Computed values

According to r2SCAN meta-GGA, IrFe₇ (Im3̄m) has a computed energy band gap of 0.0 eV.

At the HSE06 hybrid DFT level, C₇H₃F₃O₂ (P2₁/c) shows a computed energy band gap of 4.5 eV.

At the HSE06 hybrid DFT level, SiC (P3m1) shows a computed energy band gap of 1.1 eV. When SiC (4H polytype, P63mc) is measured, the band gap is 3.26 eV.

According to HSE06 hybrid DFT, WZnPb₂O₆ (I4/m) (at 6 GPa) has a computed energy band gap of 3.4 eV.

According to HISS+SOC, Al₅Rh₄Ta (P4/mmm) (constrained to the TaNi₄Al₅ lattice) has a computed energy band gap of 0.0 eV.

At the HSE06 hybrid DFT level, TcNpCa₂N₅ (Cmc2₁) shows a computed energy band gap of 1.0 eV.

According to HSE06 hybrid DFT, BaMg₃C₄O₁₂ (R32) has a computed energy band gap of 6.8 eV.

At the DD-r2SCANH+SOC level, CBr₂OS (P2₁/c) shows a computed energy band gap of 4.6 eV.

According to HSE06 hybrid DFT, antiperovskite InLa₃O (Pm3̄m) (uniaxial [110] strain of +1.5%) has a computed energy band gap of 0.0 eV. Experimentally, unstrained InLa3O (perovskite, Pm-3m) has a band gap of 0 eV (a metal, no gap).

According to r2SCAN+rVV10, SnPrKSe₃ (P3m1) (remark: 4f levels left out) has a computed energy band gap of 1.5 eV.

At the HSE06 hybrid DFT level, Ta2O5 (Pmmn) shows a computed energy band gap of 3.9 eV. As measured, Ta2O5 (orthorhombic) has a band gap of 4.1 eV.

According to r2SCAN meta-GGA, ZnAl4 (I4/m) has a computed energy band gap of 0.0 eV.

According to r2SCAN+D4, SrO₃ (Aea2) (at 15 GPa) has a computed energy band gap of 3.1 eV.

At the HSE06 hybrid DFT level, TaSnScO₆ (P4₂nm) shows a computed energy band gap of 4.2 eV.

At the r2SCANh level, Pb₂AcNaS₄ (F222) shows a computed energy band gap of 1.8 eV.

At the MS-B86bl level, ZrSi2 (Cmcm) (-3% uniaxial strain along [100]) shows a computed energy band gap of 0.0 eV. In experiments on unstrained ZrSi2 (Cmcm), the band gap is 0 eV (metallic, no gap).